Calculated properties

r²SCAN predicts that Ca₈RhAu₂ (C2/m) has an absorption of a small sphere in water (400 to 700 nm) of 43 μm²/μm³ and an absorption of a small sphere in water (700 to 1350 nm) of 8.1 μm²/μm³.
HSE predicts that O on P's site next to S on P's site in zinc-blende InP (F-43m) (remark: the host may rearrange around O_P–S_P(0)) has a net spin moment (charge 0) of 0 μB.
BEEF-vdW gives CuAl2-type FeSn₂ a magnetic moment of 0.00 μB per atom.
HSE predicts that Zr_La in La₂Si₂O₇ (C2/m) has a transition level above valence band (+1/0) of 5.22 eV, a transition level below conduction band (+1/0) of 1.00 eV, a transition level above valence band (0/-1) of 6.22 eV and a transition level below conduction band (0/-1) of 0.01 eV.
r²SCAN gives ordered Y₃CSe₀.₅S₁.₅ (C2/m) a unscreened plasma energy of free electrons of 3.39 eV, a least unscreened plasma energy over polarisations of 2.89 eV, a lowest plasmon of 1.54 eV, a width of clear window above plasmon of 0.00 eV, a sunlight absorbed by an opaque piece of 65 % and a daylight through a 10 nm film of 61 %.
r²SCAN predicts that AgCu₃Au₃In (P6̄m2) (at a pressure of 3 GPa) has a change in volume of -2.129 %.
PBEsol+DMFT predicts that Ti₄AuGa₃ (P4/mmm) has a largest lasting moment of a d shell in the paramagnet of 0.309 μB, a largest instantaneous moment of a d shell of 1.674 μB and a mass enhancement of the quasiparticles of 1.302.
MACE-MPA-0 (machine-learned potential) gives Ca₂CrN₃ (P1̄) a shear modulus (Hill average) of 41.25 GPa, a Young's modulus (Hill average) of 105.8 GPa, a Poisson's ratio (Hill average) of 0.282, a longitudinal speed of sound in a polycrystal of 6.244 km/s, a transverse speed of sound in a polycrystal of 3.440 km/s and an elastic Debye temperature of 475.5 K.
GGA-PBEsol gives ScGa2Zr3N6 (C2/m) a volume of 11.2 Å³ per atom.
r²SCAN predicts that Na₂NpTeO₇ (Ama2) has an electron density of states mass of 19 m_e, an effective density of conduction states at 300 K of 2e+21 per cm³, a distance to the next conduction band of its spin of 0.01 eV, a hole density of states mass of 32 m_e, an effective density of valence states at 300 K of 4.4e+21 per cm³ and a distance to the next valence band of its spin of 0.45 eV.
r²SCAN gives Sr2Pd6SnAs (R-3m) a field gradient Vzz (Sr) of -0.86 ×10²¹ V/m², a field gradient's asymmetry (Sr) of 0.00, a quadrupole coupling size (Sr) of 6.32 MHz, a highest NQR line (Sr) of 1.05 MHz, a field gradient Vzz (Sn) of -25.6 ×10²¹ V/m² and a field gradient's asymmetry (Sn) of 0.00.
r²SCAN predicts that Ti₃Pd₂Pt₃ (Immm) has a states at Fermi level with spin-orbit coupling of 0.68 per eV per atom.
r²SCAN predicts that Np(PO₄)F (P2₁/c) (remark: without LO-TO splitting) has a highest zone-center phonon of 1171 cm⁻¹.
r²SCAN predicts that a ScPd₂Ga contact on GaN(0001) has an interface energy of 1.50 J/m².
r2SCAN + SOC predicts that Ag₃PTe₄ (Pmn2₁) (remark: The undoped crystal's own electrons and holes change the coefficient by 10 μV/K or more up to 10¹⁸ per cm³ at 300 K, up to 10¹⁹ at 600 K and up to 10²⁰ at 900 K, and the second set's often at heavier doping and lower temperature too. Those values hang on the gap, and on giving electrons and holes the same relaxation time. r2SCAN usually makes a gap too narrow. HSE06 gives these bands a gap of 0.52 eV) has a undoped Seebeck coefficient (c, 300 K) of -182 μV/K, a undoped Seebeck coefficient (c, 600 K) of -109 μV/K and a undoped Seebeck coefficient (c, 900 K) of -68 μV/K.
r2SCAN with HSE06 band edges predicts that W3Cr on amorphous ZrO2 (remark: a learned potential made the glass; doubtful) has a hole barrier of 3.88 eV.
HSE predicts that MnPt₄Zn₃ (Pmmm) has a calculated band gap of 0.00 eV.
r2SCAN+rVV10 gives amorphous Si59Zr22Al19 oxynitride with 59% N (remark: a learned potential made the glass) a density of 3.660 g/cm³, a Young's modulus of 173.884 GPa, a mean coordination of the cations of 4.488, a mean bond length of 1.871 Å and a formation energy of -1.976 eV/atom.
r²SCAN gives SrCaCdO₂Cl₂ (Cm) an electron effective mass of 0.48 electron masses.
r2SCAN shifted to the HSE06 gap predicts that NaPbScF₆ (P3̄1c) has a refractive index at 589 nm (across c) of 1.58 and a refractive index at 589 nm (along c) of 1.57.
PBEsol+DMFT at 600 K with a fixed double counting, paramagnetic gives Ti5Sn (P21/m) (double counting: fixed, bands: pbesol, kelvin: 600) a paramagnet's gap by DMFT of 0.0 eV, a mass enhancement by DMFT of 1.27, an electronic heat capacity coefficient γ by DMFT, per formula unit of 17.2 mJ/(mol K²), a paramagnet's largest lasting local moment along one axis by DMFT of 0.26 μB and a largest instantaneous local moment along one axis by DMFT of 1.71 μB.
GGA-PBEsol predicts that ordered PbS₀.₅Te₀.₅ (Cmmm) (remark: doubtful: it relaxed to a cell whose proportions differ from the given one's by over 8%) has a volume of 29.4 Å³ per atom.
r²SCAN predicts that BeP₂O₆ (P2₁/c) has a volume of 11.6 Å³ per atom. As measured, it has a volume of 11.51 Å³/atom (diffraction).
r²SCAN predicts that Y₂Sc₃Pd₂ (C2/m) has a plasma frequency of 1.92 eV, a rms Fermi velocity of 1.90 ×10⁵ m/s, a resistivity times mean free path of 28.5 ×10⁻¹⁶ Ω m², a lowest plasma frequency of 1.28 eV, a highest plasma frequency of 2.59 eV and a resistivity times mean free path along best axis of 16.9 ×10⁻¹⁶ Ω m².